ZrAuTl [F4̄3m] was studied in HSE06, where its computed smallest direct gap equals 0.92 eV.
Within r2SCAN, ordered Fe₃In₀.₅Al₀.₅H [Fm3̄m] is found to have a mass density of 7.33 g/cc, a cohesive energy (E_coh) of 3.87 eV per atom and an electronic density of states at the Fermi level N(E_F) of 0.357 per eV per atom.
Within r2SCAN+rVV10, PdGe₂Se₄ [P2/m] is found to have a static dielectric constant κ of 10.7.
Within PBEsol, GaSc3N4 [R-3m] is found to have a cell volume per atom of 10.7 A^3/atom.
Within r2SCAN, CuCo₃S₄ [I4̄2m] is found to have a net spin moment of 0.25 μB/atom.
NaMgSb [Pnma] was studied in r2SCAN, where its net spin moment equals 0.00 μB/atom.
Within LDA, Cs₂TeI₆ [Fm3̄m] (at 0.5 GPa) is found to have a computed band gap of 0.76 eV. Measurements on Cs2TeI6 (Fm-3m) at ambient pressure find an optical gap of 1.59 eV (UV-vis reflectance).
Within r2SCAN, ScSi₂ [P6/mmm] is found to have a cell volume per atom of 16.8 A^3/atom. When ScSi2 (P6/mmm) is measured, the volume is 14.97 Å³/atom (diffraction).